1. triclinic Y2CuGe4O12 (P-1, No. 2): hybrid DFT (HSE06) mean atomic volume 13.3 Å³/atom
2. tetragonal Fe3AlSi2 (P4/mmm, No. 123): DFT (r2SCAN) mean atomic volume 10.5 Å³/atom
3. trigonal ordered Mg0.125Zn0.875O (P3m1, No. 156), -3% biaxial strain in the (0001) plane: DFT-PBEsol mean atomic volume 11.4 Å³/atom
4. CaCu5-type SrPt5, +2.4% biaxial strain in the (10-10) plane: DFT (r2SCAN) mean atomic volume 19.2 Å³/atom [observed: unstrained SrPt5 (P6/mmm): volume = 18.35 Å³/atom (diffraction)]
5. tetragonal Ti2CoPd (P4/mmm, No. 123): MACE-MPA-0 (machine-learned potential) mean atomic volume 14.4 Å³/atom
6. CuIrAl4 (Pmmn), 2 + 2 superlattice: BEEF-vdW mean atomic volume 16.8 Å³/atom
7. Ti3NbV8 (R3m): DFT (r2SCAN) mean atomic volume 15.0 Å³/atom
8. orthorhombic Al2O3 (Cmc2_1, No. 36), +3% biaxial strain in the (001) plane: PET-OMat-S (machine-learned potential) mean atomic volume 14.1 Å³/atom [observed: unstrained Al2O3 (R-3c): volume = 8.48 Å³/atom (diffraction)]